Formula	Space group	Case	Method	Remark	Result	experiment
KCoBr₄	Fddd	-	r2SCAN+U+rVV10	-	number of 3p electrons per potassium atom in filled states 6.0; DOS-weighted average of E − E_VBM over occupied K 3p states -11.89 eV; number of 3d electrons per cobalt atom in filled states 7.1; DOS-weighted average of E − E_VBM over occupied Co 3d states -4.20 eV; number of 4p electrons per bromine atom in filled states 5.5; DOS-weighted average of E − E_VBM over occupied Br 4p states -1.24 eV	-
USb	Pm-3m	-	r2SCAN+rVV10	-	total magnetic moment per atom 1.50 μB/atom	-
crystalline NbYN2 on amorphous Al2O3 with 2 O/nm² between them	-	-	r2SCAN	a learned potential made the glass; this method failed its lab check	EWF 3.705 eV	-
Zr₁₂Zn₃Al	P4/mmm	-	r2SCAN	-	C_abs/V of a small sphere in water (400–700 nm) 15 μm²/μm³; C_abs/V of a small sphere in water (700–1350 nm) 3.8 μm²/μm³	-
YCrSbO₆	P-31c	-	r2SCAN+U	-	crystallographic density D_x 5.42 g/cc; formation enthalpy with spin-orbit coupling -2.456 eV/atom	-
CuInTeO₆	P4₂nm	-	r2SCAN	-	elastic shear modulus 82.1 GPa; Young's modulus E 214 GPa; Poisson's ratio 0.30; crystallographic density D_x 6.54 g/cc; bulk modulus of elasticity 178 GPa; universal anisotropy factor A_U 1.5	-
ZrCuIn	P6₃mc	-	HSE12s	-	wavenumber of the lowest-lying optical phonon at the Brillouin zone centre (negative if imaginary) 103.8 cm⁻¹	-
CaPt₂Au₄	I4/mmm	uniaxially strained by -2.4% along [110]	r2SCAN	-	mean ε_trans 0.804 %	-
CuAu-I InAlAs₂	-	V(Al) (q = 0), Al-rich	r2SCAN+rVV10	-	unrelaxed defect formation energy 4.82 eV	-
Ti₃MnN	Cmcm	-	r2SCAN	-	elastic tensor component C11 294 GPa; elastic tensor component C12 86.0 GPa; elastic tensor component C13 58.9 GPa; elastic tensor component C22 216 GPa; elastic tensor component C23 82.5 GPa; elastic tensor component C33 232 GPa	-
Ti5ON4	P63/mmc	-	r2SCAN	-	elastic shear modulus 169 GPa; Young's modulus E 423 GPa	-
Cs₂CaH₂F₂	I4/mmm	-	r2SCAN	-	electric field gradient (EFG) V_zz at cesium nuclei 0.24 ×10²¹ V/m²; asymmetry parameter of the electric field gradient at Cs 0.00; modulus of the cesium nuclear quadrupole coupling e²Qq/h 0.020 MHz; highest-frequency Cs NQR line 0.004 MHz; electric field gradient (EFG) V_zz at calcium nuclei 0.80 ×10²¹ V/m²; asymmetry parameter of the electric field gradient at Ca 0.00	-
parafransoletite (Ca₃Be₂(HPO₄)₂(PO₄)₂·4H₂O)	-	-	r2SCAN	-	elastic tensor component C24 2.4 GPa; elastic tensor component C25 5.9 GPa; elastic tensor component C26 3.3 GPa; elastic tensor component C34 -3.7 GPa; elastic tensor component C35 -4.6 GPa; elastic tensor component C36 5.2 GPa	-
(100)-oriented CaCo₂BP surface	I4mm	t_film = 3.6 Å	r2SCAN	-	work function 3.35 eV	-
ReTcB₄	Pmma	-	the bands' velocities (r2SCAN, with PBEsol's spin-orbit correction)	-	ħω_p (r2SCAN, incl. any SOC correction) 5.61 eV	-
MnPS3	C2/m	on the r2SCAN+rVV10 structure	G₀W₀@r2SCAN+U	-	calculated bandgap 3.58 eV	band gap = 3.0 eV
Ag7InP8N16	P-4	(112) surface	r2SCAN	may be polar	surface energy per unit area 1.17 J m⁻²	-
amorphous Hf54Y46 oxide	-	-	r2SCAN+rVV10	a learned potential made the glass	harmonic specific heat at 500 K 0.377 J g⁻¹ K⁻¹; harmonic specific heat at 600 K 0.388 J g⁻¹ K⁻¹	-
Au₂InAlTe₄	I-4	-	HSE06	-	calculated direct band gap 0.57 eV	-
U₂Tc₃Si₅	P4/mnc	-	r2SCAN	metallic, and in good metals electrons carry most of the heat	B/G 2.14; longitudinal sound velocity v_L 5.36 km s⁻¹; sound velocity v_T (shear mode) 2.88 km s⁻¹; Debye velocity 3.21 km s⁻¹; Debye temperature T_D 376 K; κ_min 0.96 W/m-K	-
NiMn2O6	P-31m	at 300 K	r2SCAN+U	-	phonon thermal conductivity 14 W/m-K; isotopically pure lattice thermal conductivity 15 W/m-K; κ_lat (grain size 100 nm) 9.5 W/m-K; phononic thermal diffusivity 4.5 mm²/s; constant-volume heat capacity 3.24 MJ/(m³ K); heat-capacity-weighted mean anharmonic linewidth relative to frequency (%) 1.1	-
scheelite-type calcium molybdate	I4₁/a	[110], [001] shear strain component = +2.25%	r2SCAN	-	reciprocal of the direction-averaged inverse hole effective mass 2.159 mₑ; strain energy E_s 0.778 meV/atom; shear stress component 0.845 GPa	-
Cu₂HfAs₂	P-3m1	-	r2SCAN	-	wavenumber of the lowest-lying optical phonon at the Brillouin zone centre (negative if imaginary) 85.84 cm⁻¹	-
Pd3BiP	Pnma	-	r2SCAN	-	number of 4d electrons per palladium atom in filled states 9.2; Pd 4d-band center vs. E_F (occupied states) -3.27 eV; number of 6s electrons per bismuth atom in filled states 1.9; Bi 6s-band center vs. E_F (occupied states) -10.84 eV; number of 6p electrons per bismuth atom in filled states 3.0; Bi 6p-band center vs. E_F (occupied states) -3.48 eV	-
amorphous silicon-nitrogen-oxygen (40 at.% Si, 40 at.% N and 20 at.% O)	-	Auᵢ, averaged over sites, Fermi level at the valence band maximum, referenced to fcc Au	r2SCAN	the same calculation in HSE06 failed its lab check in oxides; a learned potential made the glass	formation energy in charge state +2 2.15 eV; formation energy in charge state +1 1.53 eV; formation energy in charge state 0 3.20 eV; formation energy in charge state -1 4.69 eV	-
Bi₆UO₁₂	R-3	-	r2SCAN	-	elastic shear modulus 28 GPa; Young's modulus E 73 GPa	-
TiSbTe₄	C2/m	-	r2SCAN+rVV10	-	reflection dip wavelength λ_dip 610 nm; reflectance at the dip minimum 40 %	-
La6Ir2PtAu3	C2/m	-	r2SCAN	-	elastic tensor component C44 32.9 GPa; elastic tensor component C55 33.0 GPa; elastic tensor component C66 26.6 GPa; elastic tensor component C15 -10.4 GPa; elastic tensor component C25 11.1 GPa; elastic tensor component C35 0.4 GPa	-
BaV₄O₉	P2/c	-	r2SCAN+U	-	largest on-site spin moment (sphere-integrated) 0.78 μ_B; min E(other magnetic orders) − min E(altermagnetic orders) -6.2 meV per magnetic atom	-
C28H24CoN18	P-1	-	HSE06	-	calculated direct band gap 4.33 eV	-
Sm₃Bi₅O₁₂	P1	-	HSE06	-	crystallographic density D_x 8.13 g/cc; energy relative to the most stable decomposition products 57 meV/atom	-
USeCl	P-1	-	r2SCAN+rVV10	-	ΔE_f -1.89 eV/atom	-